Simulation summary

- Eu2AuGe3 (Fmmm), (111) surface, ending in AuGe over 2 Eu: r2SCAN work function 3.48 eV
- Ca4InGe (C2/c, No. 15): r2SCAN permittivity at 633 nm (ε1) -5.8, permittivity at 633 nm (ε2) 14
- C20H16N4O16Pr2 (P-1, No. 2): r2SCAN+rVV10 electron density of states mass 6.0 m_e, effective density of conduction states at 300 K 3.7e+20 per cm³, distance to the next conduction band 0.02 eV, hole mass 46 m_e, hole density of states mass 18 m_e, effective density of valence states at 300 K 1.9e+21 per cm³
- NbFeGe2 (P4/nmm, No. 129): r2SCAN log moment slope with log volume 0.44, hydrostatic bulk modulus 154 GPa
- Ba3NbAs3O (Pnma, No. 62), T/K = 600: r2SCAN+rVV10 lattice thermal conductivity within one 100 nm grain (a) 1.2 W/(m K), lattice thermal conductivity within one 100 nm grain (b) 0.97 W/(m K), lattice thermal conductivity within one 100 nm grain (c) 0.56 W/(m K)
- LaI3 (Cmcm), electrons: r2SCAN + spin-orbit coupling highest power factor over relaxation time (300 K) 4.4 ×10¹⁰ W/(m K² s), highest power factor over relaxation time (600 K) 7.8 ×10¹⁰ W/(m K² s), highest power factor over relaxation time (900 K) 8.3 ×10¹⁰ W/(m K² s)
- Tutton's salt K2Fe(SO4)2·6H2O: HSE06 computed least direct gap 4.35 eV
- Ta5Fe (Cmmm, No. 65), magnetic ordering: ferromagnetic: PBEsol volume 16.4 Å³ per atom
- magnesite (MgCO3) (R-3c): r2SCAN formation energy -2.21 eV per atom; vs measured: formation enthalpy -1095.8 kJ/mol, or -2.2714 eV/atom (298 K)
- NH4CrF4 (P42/mbc, No. 135): r2SCAN+U+rVV10 field gradient Vzz (N) -0.024 ×10²¹ V/m², field gradient's asymmetry (N) 0.00, quadrupole coupling size (N) 0.012 MHz, highest NQR line (N) 0.009 MHz, field gradient Vzz (H) 2.86 ×10²¹ V/m², field gradient's asymmetry (H) 0.02
- In2MoO4(TeO3)2 (P21/c, No. 14): r2SCAN + spin-orbit coupling r2SCAN gap with the coupling 3.08 eV
- K3Na5Cl8 (R-3m, No. 166): r2SCAN+rVV10 energy above hull 24 meV/atom, cohesive energy 3.36 eV/atom, density 2.16 g/cm³
- yttrium sesquisulfide (C2/m, No. 12): HSE06 computed band gap 2.22 eV; vs measured: Y2S3 (monoclinic, P21/m): band gap 2.58 eV
- Hf2SSe3 (P-1): r2SCAN+rVV10 lowest optical phonon at the zone centre (negative if imaginary) 53.95 cm⁻¹
- C14 TiMn2: r2SCAN formation energy -0.13 eV per atom; vs measured: formation enthalpy -87 kJ/mol (at 298 K, by drop calorimetry)
- Mg2Ni3Ga (R-3m), (10-11) surface, ending in half a plane of Ni over Mg: r2SCAN outer atoms move out from slab middle (Ni) -0.17 Å
- (001) Sc3Zn4Al2 surface (C2/m, No. 12), 21.8 Å thick layer: HSE03 density of states within about 0.2 eV of the Fermi level 0.475 states/eV per atom
- HfPd2In (P4/mmm), +1.6% biaxial strain in the (001) plane: HSEsol+SOC volume 17.9 Å³ per atom
- IrPtSi2 (Pmc21, No. 26): r2SCAN states at the Fermi level per eV per atom of its element (Ir 5d) 0.14, states at the Fermi level per eV per atom of its element (Pt 5d) 0.082, states at the Fermi level per eV per atom of its element (Si 3p) 0.10
- B2 YIr: r2SCANh volume 19.9 Å³ per atom; vs measured: volume 19.65 Å³/atom (diffraction)
- MnTi2Se4 (C2/m, No. 12): r2SCAN computed whole band gap of the insulating spin 0.31 eV
- FeNi5Pt6 (Cmmm, No. 65): r2SCAN + spin-orbit coupling spin magnetisation 0.75 T
- PtGeS (Pca21, No. 29): r2SCAN computed smallest direct gap 1.623 eV
- Cu2ScInO4 (P-3m1, No. 164), n-type carriers: HSE06 + spin-orbit coupling highest power factor over relaxation time (300 K) 3.4 ×10¹⁰ W/(m K² s), highest power factor over relaxation time (600 K) 8.7 ×10¹⁰ W/(m K² s), highest power factor over relaxation time (900 K) 14 ×10¹⁰ W/(m K² s)